Calculated properties

According to PET-OMAD-S (machine-learned potential), orthorhombic CsPSSe2 in No. 71 has a lowest optical phonon frequency at Γ (imaginary shown as negative) of 11.47 cm⁻¹.
At the r²SCAN level, hexagonal Pt3Sn in No. 194 shows a heat of formation of -0.35 eV/atom. Experimentally, Pt3Sn (Pm-3m) has a formation enthalpy of -200 kJ/mol (at 298 K, by direct calorimetry).